Calculated properties

In2UO6 (indium uranium oxide) (space group P321) / hybrid DFT (HSE06) / computed minimum direct band gap 3.88 eV
LiHgInF6 (lithium mercury indium fluoride) (space group P4_2nm) / hybrid DFT (HSE06) / computed minimum direct band gap 4.82 eV / computed Eg^SOC 4.24 eV / computed direct band gap with SOC 4.64 eV
CrGeO5 (space group Pc) / hybrid DFT (HSE06) / computed minimum direct band gap 2.48 eV / computed Eg^SOC 2.37 eV
RbBa2MnCl8 (rubidium barium manganese chloride) (space group P-1) / r2SCAN+U+rVV10 / computed minimum direct band gap 0.91 eV
SrTeO3 (space group C2/c) / r2SCANh / computed minimum direct band gap 4.09 eV / density 4.64 g/cm^3 / energy relative to competing phases 25 meV/atom [measured: SrTeO3 (phase not stated): density 4.82 g/cm³]
LaPd2VO6 (space group P-1) / DFT (r2SCAN) / computed minimum direct band gap 0.63 eV
Ba2Cu2CmNbO8 (space group P4/mmm) / hybrid DFT (HSE06) / computed minimum direct band gap 1.98 eV
chalcopyrite copper aluminium ditelluride / hybrid DFT (HSE06) / computed minimum direct band gap 2.27 eV [measured: band gap 2.06 eV]
AmP3O9 (space group C222_1) / hybrid DFT (HSE06) / computed minimum direct band gap 3.67 eV
NaSr2Y2Ge2O12As (space group I4_1/acd) / hybrid DFT (HSE06) / computed minimum direct band gap 4.96 eV / computed Eg^SOC 4.96 eV / density 4.68 g/cm^3 / energy relative to competing phases 19 meV/atom
Zn2Ge3O8 (space group C2/m) / hybrid DFT (HSE06) / computed minimum direct band gap 4.25 eV / computed Eg^SOC 4.19 eV
Rb3AcNp2O9 (rubidium actinium neptunium oxide) (space group P-3m1) / r2SCAN+U / computed minimum direct band gap 2.54 eV / computed Eg^SOC 1.83 eV
MnAuO3 (manganese gold oxide) (space group P2_1/m) / hybrid DFT (HSE06) / computed minimum direct band gap 2.89 eV / computed Eg^SOC 2.76 eV
TlScTe2 (thallium scandium telluride) (space group P6_3/mmc) / hybrid DFT (HSE06) / computed minimum direct band gap 1.29 eV / computed Eg^SOC 0.21 eV / computed direct band gap with SOC 1.10 eV
Bi3AlMo2O12 (bismuth aluminum molybdenum oxide) (space group C2/c) / DFT (r2SCAN) / computed minimum direct band gap 3.05 eV / computed Eg^SOC 2.90 eV
RbK3Sb2O5 (space group Cm) / hybrid DFT (HSE06) / computed minimum direct band gap 4.27 eV / computed Eg^SOC 4.13 eV / computed direct band gap with SOC 4.25 eV
Ba4B11O20F (space group Cmc2_1) / HSE06+D3 / computed minimum direct band gap 6.81 eV
LiK2AsF6 (space group Pmmn) / DFT (r2SCAN) / computed minimum direct band gap 5.60 eV
C12H18FeO6Sn (space group P-1) / r2SCAN+rVV10 / computed minimum direct band gap 2.88 eV / computed Eg^SOC 2.85 eV
Ba2FeScO5 (barium iron scandium oxide) (space group P2_1/m) / hybrid DFT (HSE06) / computed minimum direct band gap 4.02 eV
hübnerite (manganese tungsten oxide), lattice parameters and atomic positions from r2SCAN+U / G₀W₀@HSE06 / computed minimum direct band gap 4.09 eV
HgNp2Cl6 (mercury neptunium chloride) (space group C2/m) / hybrid DFT (HSE06) / computed minimum direct band gap 3.48 eV
PbSnV2O8 (space group C2/m) / hybrid DFT (HSE06) / computed minimum direct band gap 4.30 eV / computed Eg^SOC 4.18 eV / computed direct band gap with SOC 4.26 eV
K3LaCe2S6 (space group C2/m) / hybrid DFT (HSE06) / computed minimum direct band gap 3.00 eV
Nb4Ta4Mn4MgO24 (space group P1) / hybrid DFT (HSE06) / computed minimum direct band gap 1.61 eV / computed Eg^SOC 1.56 eV
CuAsF5 (space group C2/c) / hybrid DFT (HSE06) / computed minimum direct band gap 4.80 eV
BaGe2As2 (space group P4_2mc) / hybrid DFT (HSE06) / computed minimum direct band gap 0.89 eV / computed Eg^SOC 0.70 eV
Li2CaTe2 (lithium calcium telluride) (space group P-3m1) / r2SCANh / computed minimum direct band gap 4.28 eV / density 3.84 g/cm^3
GeSb4Se7 (space group P-3m1) / HSE06+D3 / computed minimum direct band gap 0.11 eV / density 6.23 g/cm^3 / energy relative to competing phases 25 meV/atom
β-CrLi3F6 / hybrid DFT (HSE06) / computed minimum direct band gap 5.85 eV
Sr6CaZrB6O18 (space group R-3) / DFT (r2SCAN) / computed minimum direct band gap 4.90 eV
chalcopyrite-type zinc germanium diphosphide / BEEF-vdW / computed minimum direct band gap 1.17 eV [measured: smallest direct gap 2.34 eV (chalcopyrite, 298 K, at Gamma)]